PBEsol ΔSCF, scaled to measurement predicts that sodium gadolinium iodide (NaGdI<sub>4</sub>) [#10] has an E<sub>abs</sub>(Ce³⁺, lowest 4f→5d) of 3.09 eV and an E<sub>em</sub>(Ce³⁺, 5d → 4f) of 2.82 eV.